Simulation summary

Experimentally, LiTiO2 (Fm-3m) has a density of 3.8 g/cm³ (powder, cubic, disordered Li and Ti). At the PBEsol level, LiTiO2 in P-3m1 shows a crystal density of 3.986 g/cc, a mean nearest-neighbour distance of 2.064 Å, a lattice parameter along the a axis of 2.844 Å, a lattice constant c of 5.162 Å and an O-site bond length averaged over the 6 nearest neighbours of 2.089 Å.
At the HSEsol level, a two-dimensional (2D) nanosheet of bismuth(III) telluride (parallel-stacked bilayer with Te directly above non-interfacial Te) shows a calculated direct gap Eg,dir of 0.871 eV.
At the HSE06 level, LiOH in P4/nmm shows a calculated Eg of 5.8 eV.
Experiment gives PbO (P4/nmm) a smallest direct gap of 2.84 eV (300 K, optical absorption). Experiment gives PbO (litharge (α, tetragonal), P4/nmm) a band gap of 1.9 eV. According to HSE06, lead monoxide in P213 has a calculated minimum direct energy gap of 3.13 eV and a calculated Eg^SOC of 2.87 eV.
Experiment gives TaSi2 (P6222) a Young's modulus of 337 GPa (293 K). Experiment gives TaSi2 (P6422) a shear modulus of 151 GPa (295 K, resonant ultrasound spectroscopy). According to r²SCAN, TaSi2 in I4/mmm has a shear modulus μ of 154 GPa and an elastic modulus (E) of 364 GPa.
According to HSE06, LaGaN2 in I-42d has a calculated Eg of 2.9 eV.
According to PBEsol, cobalt aluminide in P4/mmm (same cell size and shape as TiAl) has a magnetic moment of 0.4 μB per atom.
When P3N5 (Imm2) is measured, the bulk modulus is 116 GPa (powder, synchrotron XRD in a diamond anvil cell to 32.6 GPa). At the r²SCAN level, γ-triphosphorus pentanitride shows a compression modulus of 102 GPa.
According to r²SCAN+rVV10, RuPo2 in Pnnm has a crystal density of 11.22 g/cc, a signed distance to the hull of all other phases (positive above) of -45 meV atom⁻¹ and an E_coh of 3.92 eV per atom.
At the PBEsol level, HfSiS in P4/nmm shows a compression modulus of 149 GPa.
At the r²SCAN level, Sc3P2 in Pnma shows an E_f of -1.4 eV per atom.
According to r²SCAN, SrBeSiO4 in I-4 has a magnetic moment of 0.0 μB per atom.
At the HSE03 level, T2-MgAl2C2 in P-3m1 shows a calculated direct gap Eg,dir of 3.759 eV.
At the PBE level, Ti2SiGe in Pmmm ([001]–[010] shear strain: +2.25%) shows a calculated Eg of 0.0 eV.
At the optB88-vdW level, a sheet of GaTe in R3m (1 layer) shows a cleavage energy Ecl of 0.3 J/m^2.
At the PBEsol level, L10 AuCu in P4/mmm shows a lowest Γ-point phonon frequency excluding acoustic modes (imaginary reported as negative) of 152.8 cm⁻¹.
According to r²SCAN, Ca2GdAs2 in R-3m has a crystal density of 4.00 g/cc, a signed distance to the hull of all other phases (positive above) of 100 meV atom⁻¹, an E_coh of 4.08 eV per atom and an electronic density of states at the Fermi level N(EF) of 0.22 per eV per atom.
According to HSE06+D3, HgAl2Te4 in I-4 has a magnetic moment of 0.0 μB per atom.
At the r²SCAN+D4 level, V2F7 in P2/c shows a largest site-resolved magnetic moment of 1.51 Bohr magnetons, a magnetisation μ0M of 0.00 T and an energy by which FM order is favored over the best competing order of -4 meV per magnetic atom.
At the r²SCAN+rVV10 level, Rb3Cu3Sb2 in R-3m shows a crystal density of 4.74 g/cc, a signed distance to the hull of all other phases (positive above) of 97 meV atom⁻¹ and an E_coh of 2.81 eV per atom.
According to PBEsol, vacancy-ordered double perovskite cesium hexaiodotellurate has a lowest Γ-point phonon frequency excluding acoustic modes (imaginary reported as negative) of 12.24 cm⁻¹.
At the r²SCAN+rVV10 level, ZrCl in P-3m1 shows a solar-weighted absorptance of a planar surface of 59 %, a plasmonic figure of merit −ε′/ε″ at 1550 nm of 0.00, a reflectance at 1550 nm of 35 % and a reflectance contrast between polarisations at 1550 nm of 10 points.
At the r²SCAN level, YAuAl3 in I4mm shows a calculated Eg of 0.0 eV.
Measurements on KFeS2 (C2/c) find an ordered moment of 2.43 μB (for Fe, moment 13 deg from chain axis). According to r²SCAN+rVV10, potassium dithioferrate in C2/c has a largest site-resolved magnetic moment of 3.21 Bohr magnetons and a magnetisation μ0M of 0.00 T.
At the r²SCAN level, potassium iodate in Pna21 shows a maximum thickness-mode coupling k_t² for longitudinal bulk acoustic waves of 19.6 %, a maximum longitudinal piezoelectric strain coefficient of 22.4 pC/N, an e33,max of 0.87 C/m², a highest e31,f of a substrate-clamped film of 0.47 C/m², a largest g33 over all crystal orientations of 231.6 mV m/N and a maximum piezoelectric energy-harvesting FOM (e31,f)²/(ε_0ε_r) of 2.5 GPa.
According to r²SCAN, CsHSe in P4/nmm has a volume per atom of 30 Å³/atom.
According to rVV10, a two-dimensional (2D) nanosheet of orthorhombic germanium monosulfide in Pnma (1-layer slab) has a cleavage energy Ecl of 0.5 J/m^2.
Experimentally, ScF3 (Pm-3m) has a density of 2.53 g/cm³ (293 K). At the PBEsol level, ScF3 in Pm-3m shows a crystal density of 2.60 g/cc.
According to r²SCAN+rVV10, BaPd2Sb2 in P4/nmm has a volume per atom of 24 Å³/atom.
At the r²SCAN level, NpReB4 in Cmmm shows a spin polarization ratio at the Fermi energy (absolute value) of 0.0 %.
At the r²SCAN+rVV10 level, Zr12P13Se11 in Pmm2 shows an E_f of -1.3 eV per atom.
According to PBE, an AuAlS3(010) slab in Cc (11.3 Å slab) has a surface IP of 6.1 eV.